Calculated properties

## tetragonal BaCuGaSn2 (I4mm, No. 107)
WC results
E_f: -0.48 eV per atom

## trigonal CuCoGaF6 (P-31c, No. 163), temperature: 300 K
r2SCAN+U results
median free path ℓ of the phonons that carry heat: 3.5 nm
median v_g (heat carriers): 1.9 km/s
thermal-conductivity-weighted median phonon lifetime: 1.5 ps

## monoclinic TaCoIr (C2/m, No. 12)
r²SCAN results
average volume per atom: 14.6 A^3/atom

## MgO2H2 (0001) on top of SnS2 (0001)
r2SCAN+rVV10 results
ideal work of separation (W_sep): 0.23 J/m2
smallest cross-interface atomic separation: 2.38 Å
interface dipole Δ: -0.59 eV

## BaNiIrSi2 (I-4m2)
r²SCAN results
elastic modulus c11: 142 GPa
elastic modulus c12: 32.1 GPa
elastic modulus c13: 61.4 GPa
elastic modulus c33: 77.6 GPa
elastic modulus c44: 49.0 GPa
elastic modulus c66: 35.7 GPa

## TiPd5In2 (I4/mmm)
r²SCAN results
average volume per atom: 16.1 A^3/atom

## hexagonal Hf2GaN (P63/mmc, No. 194)
r²SCAN results
2p orbital population per N atom (occupied states): 4.0
barycentre of the filled part of the N 2p band referenced to the Fermi energy: -5.93 eV

## Tl2TeS3 (Pnma)
HSE06 results
calculated E_g (direct): 1.91 eV
observed: smallest direct gap 1.61 eV (UV/Vis/NIR absorption)

## monoclinic (NH4)2S2O8 (P21/c, No. 14)
r2SCAN+rVV10 results
max. phonon frequency: 3464 1/cm
highest zone-center longitudinal optical phonon frequency: 3464 1/cm
phonon band centre: 1023 1/cm
Debye characteristic temperature from the first moment of the phonon spectrum: 1963 K
widest gap in the phonon density of states: 1545 1/cm
ZPE: 190.3 meV atom⁻¹

## monoclinic GdI2Cl (C2/m, No. 12)
r2SCAN+rVV10 results
effective mass of holes in the [101] direction: 0.64 m0
b-axis hole mass m_h,b: 2.3 m0
hole mass 3° off [10−1]: 2.9 m0

## rhombohedral Bi2MgTe4 (R-3m, No. 166)
HSE06 results
calculated E_gap: 0.98 eV

## orthorhombic SrLa4As5 (Immm, No. 71)
r2SCAN+rVV10 results
mean atoms-in-molecules (AIM) charge on Sr: 1.42 e
mean atoms-in-molecules (AIM) charge on La: 1.67 e
mean atoms-in-molecules (AIM) charge on As: -1.62 e

## triclinic C16H14BrCuN2O (P-1, No. 2)
r2SCAN+rVV10 shifted to the HSE06 gap results
calculated energy difference ΔE (absorption onset minus band gap): 0.05 eV
direct absorption onset at α = 10 μm⁻¹: 2.18 eV
direct absorption coefficient at 589 nm: 0.22 per μm
ideal solar cell efficiency for a 0.5 μm thick absorber with direct absorption only: 18.9 %

## trigonal In3BN3P (P3m1, No. 156), under biaxial strain of +1% in the (11-20) plane
MACE-MPA-0 (machine-learned potential) results
wavenumber of the lowest-lying optical phonon at the Brillouin zone centre (negative if imaginary): 47.70 1/cm

## monoclinic La2AgSn (P21/m, No. 11)
r²SCAN results
D(E_F): 0.48 per eV per atom

## monoclinic Mg(NH3)(H5BN)2 (P21/c, No. 14)
r2SCAN+rVV10 results
minimum nitrogen–hydrogen bond distance d_min: 1.02 Å
minimum hydrogen–boron bond distance d_min: 1.22 Å
minimum hydrogen–magnesium bond distance d_min: 1.99 Å

## hexagonal URuGa (P-62m, No. 189)
r²SCAN results
net magnetization: 0.68 μ_B/atom

## tetragonal GeO2(110) (I-42d, No. 122)
r²SCAN results
surface energy: 0.46 J/m2

## C14H10Cl2N2O (P-1)
r2SCAN+rVV10 results
energy above hull (E_hull): 317 meV atom⁻¹
crystal binding energy relative to isolated atoms: 5.13 eV per atom
ρ_calc: 1.51 g/cm3

## rhombohedral MgGe(SO4)3 (R3c, No. 161)
r²SCAN results
remark: signs depend on the cell's orientation
frequency-doubling coefficient d33: 0.72 pm/V
frequency-doubling coefficient d22: 0.47 pm/V
frequency-doubling coefficient d31: 0.15 pm/V

## monoclinic Cs2H2P2O7 (C2/c, No. 15)
r²SCAN results
band gap pressure coefficient: 157 meV/GPa
calculated ∂E_g/∂(ln V): -3.74 eV
calculated slope of the minimum direct gap vs. ln(V/V_0): -3.74 eV
bulk modulus of elasticity: 23.9 GPa

## TiSi2 (001) [Fddd] on top of KDyS2 (0001)
r2SCAN+rVV10 results
smallest cross-interface atomic separation: 3.55 Å
interface dipole Δ: 1.73 eV

## YRhIrGa2 (I-4m2)
r²SCAN results
Re(ε) at 633 nm: 0.58
imaginary part of the dielectric function at 633 nm: 18

## tetragonal Sc3ZnAl2 (P4/mmm, No. 123)
r²SCAN results
DOS within ~0.4 eV of E_F: 0.521 states/eV per atom